Simulation summary

## Tl2PuSnSe4 (P2/m)
r²SCAN+rVV10 results
Fermi-level DOS projected onto Tl 6s orbitals (per eV per Tl atom): 0.027
Fermi-level DOS projected onto Tl 6p orbitals (per eV per Tl atom): 0.036
Fermi-level DOS projected onto Pu 6d orbitals (per eV per Pu atom): 0.066
Fermi-level DOS projected onto Pu 5f orbitals (per eV per Pu atom): 2.09
Fermi-level DOS projected onto Sn 5s orbitals (per eV per Sn atom): 0.15
Fermi-level DOS projected onto Sn 5p orbitals (per eV per Sn atom): 0.015

## W2CuLaO8 (P-1)
r²SCAN + spin-orbit coupling results
remark: The undoped crystal's own electrons and holes change the coefficient by 10 μV/K or more up to 10¹⁸ per cm³ at 900 K, and the second set's often at heavier doping and lower temperature too. Those values hang on the gap, and on giving electrons and holes the same relaxation time. r2SCAN usually makes a gap too narrow. HSE06 gives these bands a gap of 2.64 eV
conductivity-to-relaxation-time ratio (undoped, most conductive direction, 900 K): 0.0017 ×10¹⁸ per Ω m s
second-largest principal value of intrinsic σ/τ at 900 K: 0.00088 ×10¹⁸ per Ω m s
undoped electrical conductivity normalised by relaxation time τ (third principal axis, 900 K): 0.00035 ×10¹⁸ per Ω m s

## BiTlNa2 (Fm-3m)
r²SCAN+rVV10 results
bulk modulus K: 27 GPa

## CdPbCs2O4 (I-4)
derived from G₀W₀@HSE06 results
G₀W₀ quasiparticle gap opening relative to HSE06: 0.86 eV

## ZrBiCa2O6 (R3)
DFT (r2SCAN) results
B/G: 2.18
v_l: 6.11 km/s
shear sound velocity: 3.26 km/s
Debye sound velocity v_D: 3.64 km/s
Debye temperature θ_D: 449 K
glass limit of κ_lat: 1.2 W/mK

## Na2TlCl5 (Cmcm)
r²SCAN+rVV10 results
density-of-states mass of conduction electrons: 0.69 m0
effective conduction band density of states (300 K): 1.4e+19 cm^-3
energy separation to the next conduction band: 0.42 eV
m_h*: 1.1 m0
m_h* (DOS): 4.3 m0
effective valence band density of states (300 K): 2.3e+20 cm^-3

## Pb8InRb5 (R-3m), free carriers (electrons)
r²SCAN + spin-orbit coupling results
remark: The undoped crystal's own electrons and holes change the coefficient by 10 μV/K or more up to 10¹⁹ per cm³ at 600 K and up to 10²⁰ at 900 K, and the second set's often at heavier doping and lower temperature too. Those values hang on the gap, and on giving electrons and holes the same relaxation time. r2SCAN usually makes a gap too narrow. HSE06 gives these bands a gap of 0.50 eV
S (600 K, doping 1e+18 cm⁻³): -93 uV/K
S (600 K, doping 1e+19 cm⁻³): -345 uV/K
S (600 K, doping 1e+20 cm⁻³): -236 uV/K
S (600 K, doping 1e+21 cm⁻³): -58 uV/K

## Ca2FeNbO6 (P21/c)
r²SCAN+U results
Bader volume averaged over Ca sites: 11.4 Å³
Bader volume averaged over Fe sites: 7.5 Å³
Bader volume averaged over Nb sites: 8.7 Å³
Bader volume averaged over O sites: 13.0 Å³

## VGa4LiO8 (C2/m)
r²SCAN+U results
density-of-states mass of conduction electrons: 0.47 m0
effective conduction band density of states (300 K): 8.1e+18 cm^-3
energy separation to the next conduction band of the same spin: 0.29 eV
m_h*: 24 m0
m_h* (DOS): 12 m0
effective valence band density of states (300 K): 1.1e+21 cm^-3

## Si2Se (Pmmn)
r²SCAN+D4 results
layer exfoliation energy: 22.0 meV/Å²

## C3H14N2O11S2U (P-1)
hybrid DFT (HSE06) results
computed direct band gap: 4.45 eV
computed E_g (with SOC): 4.18 eV
computed direct band gap with SOC: 4.18 eV

## inverse perovskite InSc3N
PET-OMat-S (machine-learned potential) results
volume per atom: 17.9 A^3/atom
observed: volume = 17.60 Å³/atom (diffraction)

## Y2Ag5Zn5 (Pmmm)
DFT (r2SCAN) results
energy width ΔE of the hyperbolic window: 0.00 eV
⟨ε_2^inter⟩ (800–2500 nm): 36

## Au2Sr4BaO8 (I4/mmm), vanadium substituting for Sr, growth conditions giving the lowest defect formation energy
r²SCAN with HSE06 band edges results
charge-state +3 formation energy (E_F at the VB maximum): 2.62 eV
charge-state +2 formation energy (E_F at the VB maximum): 3.27 eV
charge-state +1 formation energy (E_F at the VB maximum): 3.75 eV
charge-state 0 formation energy (E_F at the VB maximum): 5.54 eV
charge-state -2 formation energy (E_F at the VB maximum): 11.37 eV
charge-state -3 formation energy (E_F at the VB maximum): 14.14 eV

## AgMg2Sr (Cmcm), (010) face, terminated by Sr over 2 Mg
DFT (r2SCAN) results
mean in-plane tensile surface stress: 0.3 N/m

## Ga4V5 (P6_3/mcm)
DFT (r2SCAN) results
ΔE_hull: 43 meV atom⁻¹
crystal binding energy relative to isolated atoms: 4.11 eV/atom
crystal density: 6.88 g/cm3

## AgBa2Ge3 (Fddd)
DFT (r2SCAN) results
n(Ge 4p) per atom summed over filled states: 3.4
E_F-referenced center of mass of the occupied Ge 4p partial DOS: -2.51 eV

## Mn2VNb, (110) surface slab, ~10 Å thick
rev-vdW-DF2 results
computed energy band gap: 0.00 eV

## chalcopyrite CuBSe2 (I-42d)
hybrid DFT (HSE06) results
computed direct band gap: 2.39 eV
computed E_g (with SOC): 2.35 eV

## ZnGa (Cmcm)
DFT (r2SCAN) results
plasma frequency: 9.11 eV
Fermi velocity v_F (rms): 13.8 ×10⁵ m/s
bulk resistivity × electron mean free path: 8.67 ×10⁻¹⁶ Ω m²
ħω_p,min: 8.14 eV
max. plasma freq.: 10.56 eV
ρλ product along the best axis: 6.96 ×10⁻¹⁶ Ω m²

## BaCaTi2O6 (Amm2)
DFT (r2SCAN) results
vibrational Helmholtz energy A_vib at 50 K: 63 meV atom⁻¹
vibrational Helmholtz energy A_vib at 100 K: 61 meV atom⁻¹
vibrational Helmholtz energy A_vib at 200 K: 52 meV atom⁻¹
vibrational Helmholtz energy A_vib at 298 K: 34 meV atom⁻¹
vibrational Helmholtz energy A_vib at 600 K: -55 meV atom⁻¹
vibrational Helmholtz energy A_vib at 1000 K: -230 meV atom⁻¹

## MoGaO4 (I4_1md), (100) face, terminated by O over GaMoO2
r²SCAN+U results
occupied surface-state energy referenced to the valence band top: 0.73 eV
mean in-plane tensile surface stress: 2.6 N/m

## C4H4N2O10V4Zn (Cmcm)
r²SCAN+rVV10 results
ΔE_f: -1.48 eV/atom

## Ga8Zn (I4/mmm)
DFT (r2SCAN) results
Im ε_inter at ħω = 0.5 eV: 128
Im ε_inter at ħω = 0.75 eV: 49
Im ε_inter at ħω = 1 eV: 24
Im ε_inter at ħω = 1.25 eV: 16
Im ε_inter at ħω = 1.5 eV: 13
Im ε_inter at ħω = 2 eV: 13